We ran DFT (r2SCAN) on Ca2Ni4PdAs3 in P-4m2 and found that its bulk modulus is 116 GPa.

When Rb2Cu2ThSe4 in C2/m is calculated with r2SCAN+rVV10, the mean electron effective mass is 0.81 electron masses.

We ran DFT (r2SCAN) on SrHg3Ga in I4mm (+0.75% uniaxial strain along [100]) (remark: without LO-TO splitting) and found that its highest zone-center phonon frequency is 171 cm⁻¹.

We ran DFT (r2SCAN) on Y16Mg3Ir4Al in R3m and found that its states at the Fermi level is 0.84 per eV per atom.

When HfAgAu4 in C2/m is calculated with DFT (r2SCAN), the states at Fermi level with spin-orbit coupling is 0.47 per eV per atom.

When Al4N3P in Cm is calculated with SCAN (remark: doubtful: it includes the strain energy of another functional's geometry), the formation energy is -1.2 eV per atom.

We ran r2SCAN+rVV10 on Ba3Pd2Sb3 in Cmcm and found that its absorption of a small sphere in water (400 to 700 nm) is 14 μm²/μm³ and its absorption of a small sphere in water (700 to 1350 nm) is 11 μm²/μm³.

We ran r2SCAN with HSE06 band edges on a lead dopant on a bismuth site (PbBi) in Bi7Ta3O18 in P1 (1a site, fractional coordinates 0.9, 0.7, 0.41, growth limit where the defect forms most readily) and found that its formation energy with Fermi level at valence band top (charge -1) is 1.84 eV.

We ran DFT (r2SCAN) on ScRh6Si4 in P-6m2 (remark: metallic, and in good metals electrons carry most of the heat) and found that its bulk over shear modulus is 2.42, its longitudinal sound speed is 6.48 km/s, its transverse sound speed is 3.34 km/s, its mean sound speed is 3.74 km/s, its Debye temperature is 462 K and its minimum lattice thermal conductivity is 1.3 W/(m K).

When Au2TlBiCl6 in R-3 is calculated with HSE06+BSE, the binding energy of the lowest direct exciton is 0.685 eV, the energy of the lowest bright exciton is 2.714 eV and the refractive index at 589 nm with excitons is 2.487.

We ran DFT (r2SCAN) on Sc2Pt2GaAl3 in Cm and found that its resistivity times mean free path along worst axis is 31.2 ×10⁻¹⁶ Ω m².

When Ti2FePdSb2 in I-42d is calculated with DFT (r2SCAN) (remark: without LO-TO splitting), the highest zone-center phonon frequency is 270 cm⁻¹.

When YAl4 in Imma is calculated with DFT (r2SCAN), the reflectance (450 nm) is 68 %, the reflectance (550 nm) is 66 %, the reflectance (633 nm) is 67 % and the reflectance (650 nm) is 67 %.

When NaCl-type SnSe (+1.2% axial strain in the [110] direction) is calculated with DFT (LDA), the lowest optical phonon at the zone centre (negative if imaginary) is 28.90 cm⁻¹.

When LiClO4 in Pnma is calculated with RPBE, the volume is 14 Å³ per atom. When it is measured, the volume is 11.91 Å³/atom (173 K, diffraction).

We ran hybrid DFT (HSE06) on Ga5N3O3 in Pmm2 and found that its calculated band gap is 3.3 eV.

We ran r2SCAN+U on MnSn2O6 in P42/mnm and found that its rms displacement along one axis at 0 K (Mn) is 0.033 Å, its rms displacement along one axis at 0 K (Sn) is 0.029 Å and its rms displacement along one axis at 0 K (O) is 0.053 Å.

When TaF4 in I4/mmm is calculated with r2SCAN+rVV10, the volume is 13 Å³ per atom.

When Cd3Hg3S4Se2 in P3m1 is calculated with DFT (r2SCAN), the lowest optical phonon at the zone centre (negative if imaginary) is 17.26 cm⁻¹.

When KCaV2F9 in C2221 is calculated with r2SCAN+U, the shear modulus is 25 GPa and the Young's modulus is 64 GPa.

When O vacancy in BaZn2O3 in Immm (site 4j at 0.5 0 0.21, in the growth that favours it most) is calculated with r2SCAN with HSE06 band edges (remark: further charges may be stable), the formation energy with Fermi level in mid gap is -0.23 eV.

We ran HSE06+D3(BJ) on C9H8INO2S in P-1 (at 6 GPa) (remark: doubtful: the cell isn't fully relaxed) and found that its calculated smallest direct gap is 3.625 eV.

When the hydrogen interstitial (H_i) in MgO2 in Pa-3 is calculated with hybrid DFT (HSE06) (remark: further charges may be stable), the transition level above valence band (0/-1) is 1.66 eV and the transition level below conduction band (0/-1) is 4.70 eV.

When a (1 1 1)-oriented GaSbS3 surface in Pnma (outermost layer S (out of GaS), subsurface GaS, SbS, Ga (out of GaS) and S) is calculated with r2SCAN+rVV10, the outer atoms move out from slab middle (S) is -0.01 Å.

We ran DFT (r2SCAN) on Cu3PtO6 in R3 and found that its sizes of spin moments (with spin-orbit coupling, Cu) is 0.78 μB.

When Al on Zn's site in chalcopyrite ZnGeP2 in I-42d (in the growth that favours it most) is calculated with r2SCAN with HSE06 band edges (remark: further charges may be stable), the formation energy with Fermi level in mid gap is 0.30 eV.

We ran DFT (r2SCAN) on Engel's salt (KMgH9C2O10) and found that its elastic constant (C11) is 57.8 GPa, its elastic constant (C12) is 31.3 GPa, its elastic constant (C13) is 25.5 GPa, its elastic constant (C22) is 90.1 GPa, its elastic constant (C23) is 39.0 GPa and its elastic constant (C33) is 53.2 GPa.

When the (30-1) surface of Sc5Co2 in C2/c (no spin) is calculated with DFT (r2SCAN), the work function is 3.1 eV.

We ran PET-MAD-S 1.6 (machine-learned potential) on MoAlC in P4/nmm and found that its bulk modulus is 188 GPa.

We ran DFT (r2SCAN) on YAl3Si2O10 in Pnn2 and found that its volume is 12 Å³ per atom.

When the (10-10) surface of LaNiZn in P-62m (no spin) is calculated with DFT (r2SCAN), the surface energy is 1.1 J/m².

When CaNi2Zn3 in P6/mmm is calculated with DFT (r2SCAN), the quadrupole coupling size (Ni) is 9.63 MHz, the highest NQR line (Ni) is 4.81 MHz, the field gradient Vzz (Zn) is 7.08 ×10²¹ V/m², the field gradient's asymmetry (Zn) is 0.44, the quadrupole coupling size (Zn) is 20.9 MHz and the highest NQR line (Zn) is 6.05 MHz.